Formula	Space group	Case	Method	Result	observed
Co4Cu5Ni	P2/m	-0.8% uniaxial strain along [100]	PBEsol+DMFT	Sommerfeld parameter γ 177.8 mJ/(mol K²)	-
LaTa4N6	Cmcm	-	DFT (r2SCAN)	distance to the convex hull 78 meV/atom; E_coh 7.22 eV per atom; electronic density of states at the Fermi level N(EF) 0.19 per eV per atom; γ_bare 4.8 mJ/(mol K²); mass density 12.18 g/cm^3; formation energy E_f calculated with spin–orbit coupling (SOC) -1.348 eV per atom	-
Tl2AgCuCl5	Cmc21	-	r2SCAN+U+rVV10	distance to the convex hull 45 meV/atom; electronic density of states at the Fermi level N(EF) 0.54 per eV per atom; γ_bare 11.43 mJ/(mol K²); mass density 5.70 g/cm^3; formation energy E_f calculated with spin–orbit coupling (SOC) -0.831 eV per atom	-
HfNb2Sb	Cmcm	-	DFT (r2SCAN)	distance to the convex hull 49 meV/atom; E_coh 5.78 eV per atom; electronic density of states at the Fermi level N(EF) 0.53 per eV per atom; γ_bare 5.00 mJ/(mol K²); mass density 10.06 g/cm^3; formation energy E_f calculated with spin–orbit coupling (SOC) -0.341 eV per atom	-
Bi8Te9	R-3m	-	r2SCAN+rVV10	E_coh 2.76 eV per atom; electronic density of states at the Fermi level N(EF) 0.014 per eV per atom; γ_bare 0.5 mJ/(mol K²); mass density 7.88 g/cm^3; formation energy E_f calculated with spin–orbit coupling (SOC) -0.177 eV per atom	formation enthalpy = -0.1749 eV/atom (powder, 298 K, EMF of concentration cells)
Zr2PtCo3Ge4	P-4m2	-	PBEsol+DMFT	Sommerfeld parameter γ 15.66 mJ/(mol K²)	-
MnPtCu2	I4/mmm	-	DFT (r2SCAN)	distance to the convex hull 70 meV/atom; E_coh 4.48 eV per atom; electronic density of states at the Fermi level N(EF) 0.33 per eV per atom; γ_bare 3.16 mJ/(mol K²); mass density 11.83 g/cm^3; formation energy E_f calculated with spin–orbit coupling (SOC) -0.297 eV per atom	-
Mg2NiGa3	R-3m	-	PBEsol+DMFT	Sommerfeld parameter γ 5.196 mJ/(mol K²)	-
BeCdSi2As4	I-4	-	DFT (r2SCAN)	entropy of lattice vibrations at 50 K 23.2 J/(mol K); entropy of lattice vibrations at 100 K 70.4 J/(mol K); entropy of lattice vibrations at 200 K 156.8 J/(mol K); entropy of lattice vibrations at 298 K 221.6 J/(mol K); entropy of lattice vibrations at 600 K 351.2 J/(mol K); entropy of lattice vibrations at 1000 K 451.2 J/(mol K)	-
Ca5Au6Si4	Cm	-	DFT (r2SCAN)	distance to the convex hull 5 meV/atom; E_coh 4.06 eV per atom; electronic density of states at the Fermi level N(EF) 0.38 per eV per atom; γ_bare 13.5 mJ/(mol K²); mass density 8.06 g/cm^3; formation energy E_f calculated with spin–orbit coupling (SOC) -0.770 eV per atom	-
Y4Mg3Al	R-3m	-	DFT (r2SCAN)	distance to the convex hull 3 meV/atom; E_coh 3.36 eV per atom; electronic density of states at the Fermi level N(EF) 0.85 per eV per atom; γ_bare 15.92 mJ/(mol K²); mass density 3.58 g/cm^3	-
Mg3IrCu2In3	P-62m	-	DFT (r2SCAN)	distance to the convex hull 73 meV/atom; E_coh 3.19 eV per atom; electronic density of states at the Fermi level N(EF) 0.31 per eV per atom; γ_bare 6.66 mJ/(mol K²); mass density 7.59 g/cm^3; formation energy E_f calculated with spin–orbit coupling (SOC) -0.157 eV per atom	-